r2SCAN+U predicts that Mn9O10 in C2/m has a net magnetization of 0.25 Bohr magnetons per atom. r²SCAN predicts that Na2PbSnO3 in R3, No. 146 has a mean atomic volume of 18.3 Å^3/atom. r²SCAN predicts that CoZn in Fd-3m, No. 227 has a largest atom-resolved magnetic moment of 1.82 μB, a magnetisation μ0M of 0.00 T, a Fermi-level spin polarization magnitude of 0.0 % and a ferromagnetic stabilization energy relative to the lowest competing magnetic order of -20.3 meV per magnetic atom. r2SCAN, averaged at 300 K gives HgCdV4O12 in P-1 an average effective mass of holes of 1.29 mₑ. r2SCAN+rVV10 predicts that La2H5 in P63/mmc, No. 194 has a mean atomic volume of 13.4 Å^3/atom. r²SCAN predicts that WAlSi in P3212, No. 153 has an E_form of -0.25 eV atom⁻¹. PBEsol gives SrZn2As2 in P-3m1, No. 164 a G_VRH of 30.74 GPa, a Young's modulus E in the Hill approximation of 79.00 GPa, a C11 of 121.8 GPa, a C12 of 34.12 GPa and a C13 of 33.07 GPa. r²SCAN predicts that Li5Tc3O13 in P63, No. 173 has an E_form of -1.77 eV atom⁻¹. PET-OMat-S (machine-learned potential) gives GaInN2 in I-42d, No. 122 a κl,avg (300 K) of 53.97 W/(m K), a phonon thermal conductivity perpendicular to the c-axis at 300 K of 54.96 W/(m K), a lattice thermal conductivity in the c direction at 300 K of 51.99 W/(m K) and a mean phonon thermal conductivity κph at 300 K, excluding phonon-isotope scattering of 57.04 W/(m K). r²SCAN predicts that CsIr2P2 in I4/mmm has a calculated density of 8.56 g/cm³, a decomposition energy ΔEd (compound minus competing phases) of -123 meV atom⁻¹ and a DOS at EF of 0.22 per eV per atom. Boltzmann equation in PET-MAD, on a structure that the potential relaxed and DFT didn't gives SrAl2GeO6 in C2/m, No. 12 (temperature: 300) a relative coherence contribution to the lattice thermal conductivity at 300 K (BTE, machine-learned potential) of 3 %, a τ_4ph⁻¹/τ_tot⁻¹ for heat-carrying phonons at T = 300 K (machine-learned potential, Boltzmann equation) of 3 % and a MFP below which phonons contribute 50% of κ_lat at 300 K (ML potential, BTE) of 22.1 nm. RPBE predicts that TaVN in P4/nmm, No. 129 has a density of electronic states g(E) within roughly 0.2 eV on either side of the Fermi level of 0.460 states/eV per atom. r²SCAN gives Ti3Fe3GeAs2 in P-62m, No. 189 a net magnetization of 0.00 Bohr magnetons per atom. optB86b-vdW gives AuSbTe3 in R3m, No. 160 a net magnetization of 0.00 Bohr magnetons per atom. r2SCAN+U gives Ac2MgVO6 in Pmna a net magnetization of 0.00 Bohr magnetons per atom. r2SCAN, of the electrons alone, at long wavelengths gives Al2TeS4 in I4/m, No. 87 a double refraction of 0.551 and a RI of 2.550. HSE06 gives strontium selenogallate (SrGa2Se4) in Ama2, No. 40 a theoretical minimum vertical gap between the valence and conduction bands of 3.20 eV. r2SCAN+U gives LiAlVF6 in P-31c, No. 163 a largest atom-resolved magnetic moment of 2.32 μB, a magnetisation μ0M of 0.00 T and a ferromagnetic stabilization energy relative to the lowest competing magnetic order of -1 meV per magnetic atom. r²SCAN predicts that LaMg2Sb2 in P-3m1, No. 164 has a calculated density of 4.92 g/cm³, a decomposition energy ΔEd (compound minus competing phases) of 9 meV atom⁻¹, a cohesive energy (E_coh) of 3.35 eV atom⁻¹ and a DOS at EF of 0.41 per eV per atom. r2SCAN+rVV10 predicts that LiBeN in P4/nmm, No. 129 has a mean atomic volume of 7.0 Å^3/atom. In the lab, LiBeN (P21/c) shows a volume of 8.58 Å³/atom (diffraction). PBE gives rock-salt muriate of potash a B0 of 16 GPa. Experiment gives it a bulk modulus of 17.35 GPa (295 K, isothermal). PBE+D3 predicts that ZnSiN2 in R-3m (+3% uniaxial strain along [1-100]) has a theoretical Eg of 2.09 eV. PBE gives Rh2O3(III)-type diindium trioxide (biaxially strained by +3% in the (001) plane) an a-axis lattice constant of 5.756 Å, a unit cell dimension b of 5.952 Å, a cell parameter along the c axis of 15.72 Å, a calculated density of 6.849 g/cm³, a mean distance to the closest neighbouring atom of 2.164 Å and a minimum first-shell coordination distance d_min of O of 2.160 Å. When unstrained In2O3 (cubic, Ia-3) is measured, the density is 7.18 g/cm³ (298 K). HSE06 predicts that CsK(ClO4)2 in I-4m2, No. 119 has an E_form of -0.62 eV atom⁻¹.